Computed values

Crystal  Symmetry  System  measured  Theory  Remark  Result
Cr2NiO6  P-1  -  -  r2SCAN+U  -  conduction-band effective mass 10.00 m₀
trigonal Sb2Te (0001)/hexagonal Si3N4 (10-10)  -  -  -  r2SCAN+rVV10  -  minimum distance across the interface d_min 2.11 Å; interface dipole potential step ΔV -1.50 eV
Bi2Cl8Hg3S2  C2/m  negative charge carriers (e⁻)  -  r2SCAN with spin–orbit coupling  -  Seebeck coefficient at 600 K and a carrier concentration of 1e+18 cm⁻³ -694 μV/K; Seebeck coefficient at 600 K and a carrier concentration of 1e+19 cm⁻³ -496 μV/K; Seebeck coefficient at 600 K and a carrier concentration of 1e+20 cm⁻³ -298 μV/K; Seebeck coefficient at 600 K and a carrier concentration of 1e+21 cm⁻³ -97 μV/K
BiCo4O8  C2/m  -  -  r2SCAN+U  -  electric field gradient Vzz at Bi -28.4 ×10²¹ V/m²; quadrupole asymmetry parameter for bismuth 0.46; magnitude of e²qQ/h at the Bi site 290 MHz; highest pure quadrupole resonance frequency of bismuth 47.5 MHz
tetragonal MoB (001)/hexagonal Ti3SiC2 (10-12)  -  -  -  r2SCAN+rVV10  -  separation work 4.05 J m⁻²; minimum distance across the interface d_min 1.74 Å; contact potential difference 0.0200 eV
Al2Pt9Zn  P4/mmm  -  -  r2SCAN  -  shear modulus of elasticity 90.9 GPa; tensile modulus 243 GPa; Poisson ratio 0.33; ρ_calc 17.6 g cm⁻³; bulk modulus 243 GPa; universal elastic anisotropy (AU) 0.42
Lu2Mn2O7  Fd-3m  -  -  r2SCAN+U shifted to the HSE06 gap  -  static refractive index n(0) 2.44; high-frequency relative permittivity 5.94; refractive index at 589 nm 2.61; direct absorption edge (α = 1 μm⁻¹) 2.87 eV; calculated onset–gap separation (E_onset − E_gap) 0.14 eV; direct absorption edge (α = 10 μm⁻¹) 3.27 eV
Hf2MnZn  P4/mmm  -  -  r2SCAN  -  Hf–Mn nearest-neighbor distance 2.85 Å; Hf–Zn nearest-neighbor distance 2.85 Å
AuCu6Zn2  C2/m  -  -  r2SCAN  -  3d orbital population per Cu atom (occupied states) 9.8; mean energy of the filled copper 3d states measured from the Fermi level -3.07 eV; 5d orbital population per Au atom (occupied states) 9.8; mean energy of the filled gold 5d states measured from the Fermi level -5.33 eV; 3d orbital population per Zn atom (occupied states) 10; mean energy of the filled zinc 3d states measured from the Fermi level -7.74 eV
LaRhSn  Pnma  -  -  r2SCAN  -  small-sphere absorption in water over the 400–700 nm range 14 μm²/μm³; small-sphere absorption in water over the 700–1350 nm range 5.6 μm²/μm³
Ag2H6LiRh  Fm-3m  -  -  PBEsol  -  low-frequency dielectric constant 25.4
cubic LiGa (110)/monoclinic Sr2B2O5 (001)  -  -  -  r2SCAN+rVV10  -  minimum distance across the interface d_min 1.83 Å; interface dipole potential step ΔV 1.15 eV
C13H14Cl2N2Zn  P21/m  -  -  r2SCAN+rVV10  -  electric field gradient Vzz at N -5.78 ×10²¹ V/m²; quadrupole asymmetry parameter for nitrogen 0.04; magnitude of e²qQ/h at the N site 2.86 MHz; highest pure quadrupole resonance frequency of nitrogen 2.17 MHz; electric field gradient Vzz at Zn 3.55 ×10²¹ V/m²; quadrupole asymmetry parameter for zinc 0.27
GeSb2Te4  R3m  Ga_Ge center, in the growth that favours it most  -  r2SCAN+rVV10 with HSE06 band edges  further charges may be stable  defect formation energy at mid-gap 0.33 eV
BLaN2(01-12) surface  R-3c  -  -  r2SCAN+rVV10  -  surface ionization energy 2.79 eV
CuPt14Ti  P4/mmm  -  -  r2SCAN  -  ρλ along the worst axis 9.34 ×10⁻¹⁶ Ω m²
Ra2ZnSeO6  Fm-3m  on the lattice of Ra2ZnTeO6  -  HISS  doubtful  calculated smallest direct gap 1.810 eV
Co2NbNi  P4/mmm  -  -  MACE-MPA-0 (machine-learned potential)  -  lowest optical-branch frequency at the BZ center (negative for an imaginary mode) 164.0 1/cm
GePd6Sn2  P-62m  -  -  r2SCAN  -  Im ε_inter at ħω = 3 eV 10; Im ε_inter at ħω = 5 eV 6.8
HfTiO4  I41md  +2.4% uniaxial strain along [001]  -  DD-PBE0+SOC  -  calculated smallest direct gap 4.181 eV
Ca3Ge0.381Sn0.619O  Pm-3m  random-alloy phase  -  r2SCAN  -  mean atomic volume 21.8 Å^3/atom
GdNaS2  R-3m  -  GdNaS2 (R-3m): band gap = 3.76 eV (doped, band edge in photoluminescence excitation)  HSE06  -  calculated energy band gap 3.22 eV
ordered CdTe0.5S0.5  P-4m2  -  -  r2SCAN+rVV10  -  3p orbital population per S atom (occupied states) 5.2; VBM-referenced center of mass of the occupied S 3p partial DOS -2.57 eV
PrTeCl  P4/nmm  -  -  r2SCAN+rVV10  4f levels left out  hull distance 0.0 meV/atom; ρ_calc 6.09 g cm⁻³; E_form (SOC) -2.223 eV per atom
AlLuMgO4  Imma  -  -  MACE-MPA-0 (machine-learned potential)  -  lowest optical-branch frequency at the BZ center (negative for an imaginary mode) 73.33 1/cm
LaRhZnGe2  I-4m2  -  -  r2SCAN  -  elastic tensor component C11 170 GPa; elastic tensor component C12 65.2 GPa; elastic tensor component C13 85.5 GPa; elastic tensor component C33 157 GPa; elastic tensor component C44 46.3 GPa; elastic tensor component C66 42.4 GPa
C18H12N4  P-1  -  -  HSE06+D3  -  conduction-band effective mass 1.61 m₀
Br2CoCrS2  P21/m  free-standing 2D crystal, 1 layer  -  r2SCAN+rVV10  doubtful  cleaving energy 0.28 J m⁻²
CaCdCu  P4/nmm  -  -  PBEsol  -  formation energy -0.13 eV per atom
Hf2N2O  P1  -  -  r2SCAN  -  elastic tensor component C24 -1.6 GPa; elastic tensor component C25 -1.4 GPa; elastic tensor component C26 -6.3 GPa; elastic tensor component C34 -0.1 GPa; elastic tensor component C35 0.2 GPa; elastic tensor component C36 7.9 GPa
C10H9BrO3  P21  -  -  r2SCAN+rVV10  -  hole effective mass along b 4.2 m₀; hole effective mass along [100] 7.3 m₀
cubic CdTe (100)/tetragonal InGaSb2 (001) [zincblende (100)], lattice match 4  -  -  -  r2SCAN+rVV10 with HSE06 band edges  not checked against measurements  valence-band edge of CdTe above that of InGaSb2 -0.62 eV; conduction-band edge of CdTe above that of InGaSb2 0.55 eV